Computed values

We ran r2SCAN+rVV10 on CsCeS2 (space group P63/mmc) and found that its effective mass of electrons is 0.84 m_0.

When alpha-strontium metasilicate is calculated with r²SCAN, the elastic shear modulus is 44 GPa and the modulus of elasticity is 113 GPa.

We ran GGA-PBEsol on Hf$_2$Ti$_3$Ga$_4$ (space group Cmcm) and found that its enthalpy of formation is -0.47 eV/atom.

We ran r2SCAN+U on LiCo$_2$O$_4$ (space group P2/m) and found that its C$_{44}$ is 28.1 GPa, its C$_{55}$ is 26.5 GPa, its C$_{66}$ is 126 GPa, its C$_{15}$ is 7.5 GPa, its C$_{25}$ is -7.3 GPa and its C$_{35}$ is 8.3 GPa.

We ran r²SCAN on MgAu$_4$In (space group Cmmm) and found that its density of states at the Fermi energy including spin-orbit interaction is 0.30 per eV per atom.

We ran r2SCAN+rVV10 on K4Na4W7MoO24 (space group P4mm) and found that its bulk modulus B$_0$ is 216 GPa.

We ran vdW-DF-C09 on Ca3SeSiC2 (space group Cmmm) (remark: doubtful: the cell and its end members may not have kept one structure) and found that its mixing enthalpy with respect to Cmmm Ca$_3$SeC$_3$ and Cmmm Ca$_3$SeSi$_3$ is 299.9 meV per atom.

When CsPbTlCl6 (space group P312) is calculated with r2SCAN+SOC, the V/N is 38.0 Å³ per atom.

When Au$_2$GaBi$_2$ (space group C2/m) is calculated with r²SCAN, the shortest Au–Ga distance is 2.56 angstrom and the shortest Au–Bi distance is 2.97 angstrom.

When Sn3Te4 (space group R-3m) is calculated with rVV10, the enthalpy of formation is -0.18 eV/atom.

We ran r²SCAN on Sr$_5$Ca$_2$Sn$_3$N$_2$ (space group Cmmm) and found that its real part of the relative permittivity at 633 nm is 7.6 and its ε″(633 nm) is 9.2.

When Pd3Au3In (space group R-3m) is calculated with r²SCAN, the bare Drude plasma energy is 4.56 eV, the lowest unscreened intraband plasma energy over electric-field directions is 3.93 eV, the Q$_{LSP}$ (−ε′/ε″) at 633 nm is 0.51, the fraction of incident sunlight absorbed by an opaque specimen is 36 %, the visible light transmittance of a 10 nm film is 30 % and the hyperbolic window width is 0.00 eV.

We ran r2SCAN with HSE06 band edges on the point defect S$_{Zn}$ in Cd$_2$ZnS$_3$ (space group Imm2) (in the growth that favours it most) and found that its ΔE$_f$(q = +3) with the Fermi energy at the VBM is 1.49 eV, its ΔE$_f$(q = +2) with the Fermi energy at the VBM is 1.04 eV, its ΔE$_f$(q = +1) with the Fermi energy at the VBM is 1.35 eV, its ΔE$_f$(q = 0) with the Fermi energy at the VBM is 2.24 eV, its ΔE$_f$(q = -1) with the Fermi energy at the VBM is 4.05 eV and its ΔE$_f$(q = -2) with the Fermi energy at the VBM is 5.91 eV.

We ran r2SCAN+U on Sr$_2$MnO$_3$Cl (space group P4/nmm) and found that its fraction of incident sunlight absorbed by an opaque specimen is 88 %, its visible light transmittance of a 10 nm film is 88 %, its hyperbolic window width is 0.00 eV and its mean imaginary dielectric constant ε₂ due to interband transitions at wavelengths of 800 to 2500 nm is 2.0.

When CuFeRu$_2$O$_6$ (space group C2/m) is calculated with r2SCAN+U, the density is 6.18 g/cm3, the formation energy with respect to competing phases is 283 meV per atom and the Fermi-level density of states is 0.28 per eV per atom.

When rutile GeO2 (space group P42/mnm) is calculated with MS2, the C33 is 591 GPa, the C44 is 155 GPa and the C66 is 248 GPa. In the lab, GeO2 (P42/mnm) shows a C33 of 599.4 GPa (single crystal, ultrasonics), a C44 of 161.5 GPa (single crystal, ultrasonics) and a C66 of 258.4 GPa (rutile structure, 298 K).

We ran GLLB-SC on Cd2HgZnS4 (space group Pm) (+3% biaxial strain in the (001) plane, other dimensions held) and found that its effective mass of electrons is 0.14 m_0.

When Y$_2$NbRh$_5$Zn$_2$ (space group P4/mbm) is calculated with r²SCAN, the unscreened plasma frequency is 3.17 eV, the square root of the mean-square Fermi velocity is 4.16 ×10⁵ m/s, the product of resistivity and mean free path is 22.6 ×10⁻¹⁶ Ω m², the minimum unscreened plasma frequency is 2.48 eV, the largest intraband plasma frequency is 4.22 eV and the ρλ product along the best axis is 12.8 ×10⁻¹⁶ Ω m².

When B19 TiPd (space group Pmma) is calculated with BEEF-vdW, the V/N is 15.9 Å³ per atom. In the lab, TiPd (Pm-3m) shows a volume of 16.08 Å³/atom (diffraction).

When a Pt$_{Si}$-Al$_{Si}$ pair in diamond cubic silicon (space group Fd$\bar{3}$m) is calculated with r²SCAN, the complex binding energy (Al$_{Si}$′ + Pt$_{Si}^{••}$ ⇌ (Al$_{Si}$–Pt$_{Si}$)$^{•}$, positive means attraction) is 1.12 eV, the complex binding energy (Al$_{Si}$′ + Pt$_{Si}^{•}$ ⇌ (Al$_{Si}$–Pt$_{Si}$)$^{×}$, positive means attraction) is 0.85 eV and the complex binding energy (Al$_{Si}$′ + Pt$_{Si}^{×}$ ⇌ (Al$_{Si}$–Pt$_{Si}$)′, positive means attraction) is 0.60 eV.

We ran r²SCAN on MgGa$_2$TeSe$_3$ (space group P1) and found that its refractive index n for polarisation along θ = 80° from z, φ = −47° from x is 2.496, its refractive index n for polarisation along θ = 79° from z, φ = 46° from x is 2.511 and its refractive index n for polarisation along θ = 15° from z, φ = −179° from x is 2.577.

We ran r2SCAN with HSE06 band edges on chalcopyrite BeSnP$_2$ and found that its Fermi-level limit for hole doping measured upward from the top of the valence band is -0.10 eV and its n-type doping limit below the CBM is -0.05 eV.

When SbTe (space group P$\bar{3}$m1) is calculated with HSE06 with spin–orbit coupling, the undoped thermopower at 300 K with ∇T along a is 69 uV/K and the undoped thermopower at 600 K with ∇T along a is 51 uV/K.

We ran r2SCAN+rVV10 on YBiSe (space group P4/nmm) and found that its calculated band gap is 0.00 eV.

We ran r²SCAN on In$_3$O$_3$N (space group R$\bar{3}$m) and found that its DOS effective mass m$_d$* of the conduction band is 0.16 m_0, its effective density of states in the conduction band at 300 K is 1.6e+18 per cm³, its CB1–CB2 separation is 2.72 eV, its hole eff. mass is 2.0 m_0, its m*$_{DOS}$,h is 3.4 m_0 and its valence band effective density of states N$_v$ at 300 K is 1.6e+20 per cm³.

We ran r²SCAN on Pt6AuGa (space group P4/mmm) and found that its shortest Pt–Ga distance is 2.73 angstrom, its distance between nearest platinum atoms is 2.73 angstrom and its shortest Pt–Au distance is 2.79 angstrom.

We ran r²SCAN on La$_2$ZnGa (space group Fm$\bar{3}$m) (remark: metallic, and in good metals electrons carry most of the heat) and found that its bulk/shear modulus ratio is 1.98, its longitudinal wave velocity is 3.67 km s⁻¹, its transverse speed of sound is 2.02 km s⁻¹, its average acoustic velocity is 2.25 km s⁻¹, its T$_{Debye}$ is 224 K and its κ$_{min}$ is 0.48 W/(m·K).

We ran HSE on the point defect In$_{Hf}$ in amorphous Al–Hf–O (25 at.% Al, 12.5 at.% Hf and 62.5 at.% O) (remark: this method failed its lab check; a learned potential made the glass) and found that its standard deviation of the (0/-1) trap level above E$_V$ among sites is 0.34 eV and its standard deviation of the (-1/-2) trap level above E$_V$ among sites is 0.45 eV.

We ran r²SCAN on Li3Au4Al (space group I4/mmm) and found that its DOS at the Fermi level is 0.24 per eV per atom.

When KAuP$_2$ (space group C2/c) is calculated with r²SCAN, the V/N is 24.2 Å³ per atom.

When Mg$_4$Pd$_3$Cd (space group R$\bar{3}$m) (on the lattice of Mg4Pd3Zn) is calculated with LAK, the density of states N(E) averaged over approximately E$_F$ ± 0.2 eV is 0.341 states/eV per atom.

We ran SOGGA11 on Nb$_2$MoAl (space group Fm$\bar{3}$m) (remark: without LO-TO splitting) and found that its maximum zone-center phonon frequency (no LO-TO splitting) is 300 1/cm.